Task: estimate the r²SCAN result for orthorhombic Y₃SiTe₂ (Immm).
Answer: plasma frequency ω_p 3.6 eV, ⟨v_F²⟩^(1/2) 0.64 ×10⁶ m/s, logarithmic average phonon frequency ω_log 15 meV, Allen–Dynes root-mean-square phonon frequency ω_2 19 meV, λ⟨(ħω)²⟩ 83 meV² and phonon energy at 50% of the integrated e-ph coupling strength λ 15 meV

Task: estimate the r2SCAN+U result for Li2VO(SO4)2 (I4cm).
Answer: mean Bader basin volume V_Bader of Li 3.0 Å³, mean Bader basin volume V_Bader of V 7.9 Å³, mean Bader basin volume V_Bader of S 3.4 Å³ and mean Bader basin volume V_Bader of O 16.4 Å³

Q: What does r2SCAN+U give for rhombohedral KNiPO₄ (R3̄)?
A: The volume per atom is 14 A^3/atom.
In the lab, KNiPO4 (Pna21) shows a volume of 14.12 Å³/atom (diffraction).

Task: estimate the SCAN+rVV10 result for hexagonal YGaAlN₃ (P6₃mc).
Answer: calculated VBM–CBM gap 2.3 eV

Q: What does r²SCAN give for tetragonal VCrGa (I4mm)?
A: The bulk-to-shear modulus ratio is 1.21, the longitudinal wave velocity is 6.08 km s⁻¹, the speed of sound (transverse waves) is 3.82 km s⁻¹, the average acoustic velocity is 4.20 km s⁻¹, the θ_Debye is 522 K and the theoretical minimum κ_L is 1.3 W/(m K).

Q: What does optB86b-vdW give for monoclinic ZrNF (P2₁/m)?
A: The formation energy is -2.7 eV atom⁻¹.

Q: What does r²SCAN give for rhombohedral Ba₃LaInO₆ (R3̄c)?
A: The root-mean-square displacement of barium along the c axis at 298 K is 0.089 Å, the root-mean-square displacement of barium perpendicular to the c axis at 298 K is 0.086 Å, the root-mean-square displacement of lanthanum along the c axis at 298 K is 0.064 Å, the root-mean-square displacement of lanthanum perpendicular to the c axis at 298 K is 0.083 Å, the root-mean-square displacement of indium along the c axis at 298 K is 0.062 Å and the root-mean-square displacement of indium perpendicular to the c axis at 298 K is 0.076 Å.

Q: What does r²SCAN give for BaSrHfZrO6 (P21)?
A: The mean Bader basin volume V_Bader of Ba is 22.1 Å³, the mean Bader basin volume V_Bader of Sr is 16.8 Å³, the mean Bader basin volume V_Bader of Hf is 9.8 Å³, the mean Bader basin volume V_Bader of Zr is 9.9 Å³ and the mean Bader basin volume V_Bader of O is 14.0 Å³.